Simulation summary

AlInSTe (Pm, no. 6) (+0.5% (001) biaxial strain) was studied in GGA-PBEsol, where its lattice parameter along the a axis equals 4.712 Å, its b lattice parameter equals 4.060 Å, its cell parameter along the c axis equals 10.75 Å, its ρ_calc equals 4.868 g/cm^3, its mean nearest-neighbour distance equals 2.545 Å and its shortest bond length from Al to its first coordination sphere equals 2.302 Å.
A lithium atom occupying a palladium lattice site (4-fold site) in Ga2Pd7Sc (I4/mmm, no. 139) (14.3% Li-doped) was studied in r2SCAN meta-GGA, where its lattice parameter along the a axis equals 4.025 Å, its cell parameter along the c axis equals 19.92 Å, its average distance from the impurity site to the 4 nearest atoms equals 2.547 Å and its relative change in volume per atom equals 0.537 %.
Within r2SCAN meta-GGA, Co substituting for Ru in Ru2Al3 (I4/mmm) (1 in 10) is found to have a lattice parameter along the a axis of 3.059 Å, a cell parameter along the c axis of 14.31 Å, an average distance from the impurity site to the 14 nearest atoms of 2.748 Å and a relative change in volume per atom of -0.964 %.
Cu2LaSi2 (Fmmm, no. 69) was studied in r2SCAN meta-GGA, where its lattice parameter along the a axis equals 5.882 Å, its b lattice parameter equals 5.862 Å, its cell parameter along the c axis equals 9.877 Å, its ρ_calc equals 6.283 g/cm^3, its mean nearest-neighbour distance equals 2.573 Å and its mean bond length at the La site for 16-fold coordination equals 3.203 Å.
Within r2SCAN meta-GGA, Cs2KVBr6 (Fm-3m) (spins ferromagnetic) is found to have a lattice parameter along the a axis of 11.31 Å, a ρ_calc of 3.839 g/cm^3 and a mean nearest-neighbour distance of 2.894 Å.
Within PBE0, InCdCsTe3 (C2/c, no. 15) is found to have a lattice parameter along the a axis of 12.729 Å, a b lattice parameter of 12.729 Å, a cell parameter along the c axis of 24.729 Å and a β angle of 97.39 deg.
Within r2SCAN+rVV10, C6H16I2N2Pd (C2/c, no. 15) (P = 2 GPa) is found to have a lattice parameter along the a axis of 7.618 Å, a b lattice parameter of 14.33 Å, a cell parameter along the c axis of 9.932 Å, a ρ_calc of 3.057 g/cm^3, a mean nearest-neighbour distance of 1.268 Å and a shortest bond length from Pd to its first coordination sphere of 2.117 Å. In the lab, C6H16I2N2Pd (C2/c) shows a = 7.927, b = 14.691, c = 10.531 Å (single crystal, 100 K, single-crystal X-ray diffraction, on the paper's own axes).
A tin atom occupying a vanadium lattice site in a sheet of V2PtS6 (1 out of 6) was studied in r2SCAN meta-GGA, where its lattice parameter along the a axis equals 3.171 Å, its b lattice parameter equals 18.02 Å, its thickness between the outermost atoms equals 3.673 Å, its average distance from the impurity site to the 7 nearest atoms equals 2.607 Å and its ΔA_atom/A_atom equals 3.802 %.
Mn6MgP4 (P-6m2, no. 187) was studied in r2SCAN meta-GGA, where its lattice parameter along the a axis equals 6.948 Å and its cell parameter along the c axis equals 3.372 Å.
Within r2SCAN meta-GGA, a mercury atom occupying an aluminum lattice site (site 1 of 2) in Al3Cu (I4/mmm, no. 139) (1 out of 24) is found to have a lattice parameter along the a axis of 3.906 Å, a cell parameter along the c axis of 7.814 Å, an average distance from the impurity site to the 12 nearest atoms of 2.826 Å and a relative change in volume per atom of 1.303 %.
Within GGA-PBEsol, Cd4PbTe2Se3 (Cm, no. 8) is found to have a lattice parameter along the a axis of 22.19 Å, a b lattice parameter of 4.491 Å, a cell parameter along the c axis of 6.472 Å, a ρ_calc of 6.033 g/cm^3, a mean nearest-neighbour distance of 2.693 Å and a lattice parameter β (conventional cell) of 101.3 deg.
Within r2SCAN meta-GGA, In6CdZn2Y3 (C2/m, no. 12) (-1% uniaxial strain parallel to [010]) is found to have a lattice parameter along the a axis of 11.08 Å, a b lattice parameter of 6.328 Å, a cell parameter along the c axis of 7.794 Å, a ρ_calc of 7.285 g/cm^3, a mean nearest-neighbour distance of 3.149 Å and a shortest bond length from Y to its first coordination sphere of 3.153 Å.